First-principles data

Calculations on FrTlSn2Po6 (No. 1) with HSE06 yield a calculated direct gap Eg^dir of 0.80 eV.
Calculations on ScGaF6 (No. 148) with r2SCAN yield an average volume per atom of 13.4 Å3/atom.
Calculations on MgSn2TeO6 (No. 225) with r2SCAN yield a calculated Eg^dir of 2.648 eV.
Calculations on Zr2HfN3 (No. 164) with MACE-MPA-0 (machine-learned potential) yield a lowest q = 0 optical phonon frequency ν_opt (minus sign if imaginary) of 94.73 cm-1.
With r2SCAN, we obtain for magnesium germanium nitride (MgGeN2) (No. 122) a magnetic moment of 0.00 Bohr magnetons per atom.
With r2SCAN, we obtain for Mg6PtO8 (No. 65) a ρ of 5.13 g/cm^3, an energy above the convex hull of competing phases of 45 meV per atom and a cohesive energy per atom of 5.06 eV atom⁻¹.
With r²SCAN+rVV10, we obtain for Mn2CuSb2 (No. 187) a maximum local magnetic moment of 3.96 μ_B, a net magnetization of 0.95 T, an absolute spin polarisation at the Fermi level of 4 % and an energy advantage of parallel spin alignment over the best alternative arrangement of 57 meV per magnetic atom.
With r²SCAN+rVV10, we obtain for MgPdF6 (No. 2) a ρ of 4.15 g/cm^3 and a cohesive energy per atom of 3.79 eV atom⁻¹. Measurements on MgPdF6 (LiSbF6 type, R-3) find a density of 4.21 g/cm³ (X-ray).
Calculations on Li9Hg (No. 123) with r2SCAN yield a heat of formation of -0.09 eV atom⁻¹.
With RPBE, we obtain for Al4NPAs2 (No. 8) (ε_biax = -3% in the (001) plane) (remark: doubtful: the gap is so narrow that the bands may be crossed or inverted) a calculated Eg^dir of 0.123 eV.
Calculations on Ca2PF (No. 166) with r2SCAN yield a heat of formation of -2.22 eV atom⁻¹.
With r²SCAN, we obtain for silicon doped with 10^16.95 zinc atoms/cm³ and 10^16.56 phosphorus atoms/cm³ at a growth temperature of 1015 °C a log10 of the hole concentration in cm⁻³ of 16.71 and a supersaturation in energy terms of 0.128 eV.
Calculations on Rb6W2MoO12 (No. 12) with r2SCAN (remark: without LO-TO splitting) yield a highest-frequency Γ mode without LO–TO splitting of 938 cm-1.
Calculations on lithium tetrachloroiodate (LiICl4) (No. 2) with r²SCAN+rVV10 yield a ρ of 3.10 g/cm^3, an energy above the convex hull of competing phases of 4 meV per atom and a cohesive energy per atom of 2.33 eV atom⁻¹.
Calculations on Nb4VC2N3 (No. 187) (-2.25% strain along the [11-20] axis, no transverse cell relaxation) with LDA yield a D(E) averaged from about 0.2 eV below to about 0.2 eV above EF of 0.473 states/eV per atom.
With HSE06, we obtain for YHfO2N (No. 160) a calculated direct gap Eg^dir of 3.80 eV.
Calculations on Sc2Zr5O13 (No. 8) with PBE yield an average volume per atom of 14.4 Å3/atom.
Calculations on bismuth selenoiodide (BiSeI) (No. 62) with r²SCAN+D4 yield a ρ of 6.82 g/cm^3 and an energy above the convex hull of competing phases of -14 meV per atom. In experiments on it, the density is 7.16 g/cm³ (298 K, X-ray).
Calculations on Ba2CrOsO6 (Fm-3m) (transition: Curie) with r²SCAN linear response, Monte Carlo yield a Curie point from linear-response theory of 565 K.
Calculations on Ta4CoOs3 (Im-3m) with r2SCAN yield a ρ of 17.95 g/cm^3, a cohesive energy per atom of 7.90 eV atom⁻¹ and a N(EF) of 0.87 per eV per atom.
Calculations on KV2F7 (No. 139) with r²SCAN+U yield a heat of formation of -3.11 eV atom⁻¹.
With r²SCAN+rVV10, we obtain for KInCl (P4/nmm) a width of the transparency window above the lowest plasmon of 2.60 eV, a photon-energy span of the hyperbolic band of 3.51 eV, a chroma √(a*² + b*²) of 2, a perceptual lightness L* of 84, an a* of 0.00 and a yellowness (b*) of 2.
With LDA, we obtain for Ag (Fm-3m) (-0.75% biaxial strain in the (001) plane) a D(E) averaged from about 0.2 eV below to about 0.2 eV above EF of 0.250 states/eV per atom, an average vF of 14.76 10⁵ m/s, an intraband plasma frequency ωp (isotropic average) of 9.460 eV, a ħω_p,ab of 9.452 eV, a bare c-axis plasma frequency ωp,c of 9.477 eV and a ⟨ρλ⟩ (orientational average) of 8.216 10⁻¹⁶ Ω m². In the lab, unstrained Ag (Fm-3m) shows a plasma energy of 9.2 eV (Drude plasma energy), a plasma energy of 9.01 eV (Drude fit by eye to infrared optical constants) and a plasma energy of 9 eV.
Calculations on MoSeCl3 (No. 15) with r²SCAN+rVV10 yield a magnetic moment of 0.00 Bohr magnetons per atom.
With r2SCAN, we obtain for BaAuGa (P213) a ρ of 7.93 g/cm^3, an energy above the convex hull of competing phases of -42 meV per atom, a cohesive energy per atom of 3.50 eV atom⁻¹ and a N(EF) of 0.23 per eV per atom.
With r2SCAN, we obtain for Pa2FeSi3 (No. 44) a maximum local magnetic moment of 1.56 μ_B, a net magnetization of 0.00 T, an absolute spin polarisation at the Fermi level of 0.0 % and an energy advantage of parallel spin alignment over the best alternative arrangement of -8 meV per magnetic atom.
Calculations on an atomically thin sheet of SnSTe with LDA yield a D(E) averaged from about 0.2 eV below to about 0.2 eV above EF of 0.395 states/eV per atom.
With WC, we obtain for AgCuSn2 (P-3m1) an average volume per atom of 20.4 Å3/atom.
With PET-OMAD-S (machine-learned potential), we obtain for rock-salt SrS (Fm-3m) (+2.4% uniaxial strain along [111]) a direction-averaged lattice contribution to the thermal conductivity at room temperature of 9.715 W/(m K), a phonon thermal conductivity perpendicular to the c-axis at room temperature of 9.741 W/(m K), a lattice thermal conductivity parallel to c (300 K) of 9.664 W/(m K) and a mean phonon thermal conductivity κph at room temperature, excluding phonon-isotope scattering of 9.773 W/(m K).
Calculations on manganese sulfide (MnS) (No. 119) with r2SCAN yield a largest on-site spin moment of 4.127 μ_B. In experiments on MnS (α, Fm-3m), the ordered moment is 5 μB (for Mn, low temperature, neutron diffraction).
With PBEsol, we obtain for HfCo2Si2 (No. 139) a bulk elastic modulus of 207 GPa.
Calculations on ZrTa3C4 (No. 47) with PET-MAD-S 1.6 (machine-learned potential) yield a lowest q = 0 optical phonon frequency ν_opt (minus sign if imaginary) of 68.08 cm-1.